With r2SCAN+rVV10, we obtain for the NaOCN (112̄6) surface in #160 a specific surface energy of 0.46 J m⁻².
With DFT-r2SCAN, we obtain for Hf2Nb2Au in I4/mmm a mean ε2 over 800–2500 nm (interband only, no Drude term) of 49.
Calculations on FeB-type YNi in #62 with rVV10 yield a volume per atom of 20.4 Å3/atom. Measurements on YNi (Pnma) find a volume of 20.34 Å³/atom (diffraction).
With DFT-r2SCAN, we obtain for TiMnAl₂ in #63 an unscreened free-carrier plasma energy ħω_p of 2.93 eV, a lowest of the three principal unscreened plasma energies of 2.09 eV, a ħω of the lowest plasmon of 16.51 eV, a fraction of incident sunlight absorbed by an opaque specimen of 45 %, a fraction of daylight transmitted by a 10-nm-thick film of 22 % and a hyperbolic window width of 0.00 eV.
Calculations on the La₄Co₃MnO₁₂ (001) surface in #2 (terminated by a half layer of O, with La₂O beneath) with DFT-r2SCAN yield a work function Φ of 5.37 eV.
With DFT-r2SCAN, we obtain for TiPN₃ in #15 an n-type DOS effective mass of 3.6 mₑ, a conduction-band effective DOS at 300 K of 1.7e+20 per cm³, an energy of the next conduction band above the lowest one of 0.00 eV, a hole eff. mass of 1.1 mₑ, a hole DOS mass mdh of 1.8 mₑ and a NV (300 K) of 5.9e+19 per cm³.
With DFT-HSE06, we obtain for IrNb₃(PO₄)₆ in #146 a computed direct gap Eg^dir of 2.36 eV, a computed band gap with SOC of 1.91 eV and a computed smallest direct gap including spin–orbit coupling (SOC) of 1.91 eV.
With DFT-r2SCAN, we obtain for LaMg₁₆Al₁₂ in #217 a real permittivity ε′ at 633 nm of -30 and an imaginary dielectric function ε2(633 nm) of 28.
With HSE06 with spin–orbit coupling, we obtain for holes in AcBr₃ in #176 a Seebeck coefficient (1e+18 cm⁻³ doping, 900 K) of 746 μV K⁻¹, a Seebeck coefficient (1e+19 cm⁻³ doping, 900 K) of 548 μV K⁻¹, a Seebeck coefficient (1e+20 cm⁻³ doping, 900 K) of 350 μV K⁻¹ and a Seebeck coefficient (1e+21 cm⁻³ doping, 900 K) of 159 μV K⁻¹.
With r2SCAN+rVV10, we obtain for Fd-3m LuIr2(100) on Fm-3m Cu(100), fit 3 a work of separation per unit area of 3.15 J m⁻², a d_min (film–substrate) of 2.45 Å and a work function of LuIr₂ minus that of Cu of 0.317 eV.
With B3LYP, we obtain for Au₂S in #224 a computed band gap Eg of 3.21 eV.
Calculations on hydrogen at an interstitial site (Hᵢ) in HP2-SiS₂ (in the growth limit that most favours this defect) with r2SCAN with HSE06 band edges yield a defect formation energy at mid-gap of 1.55 eV.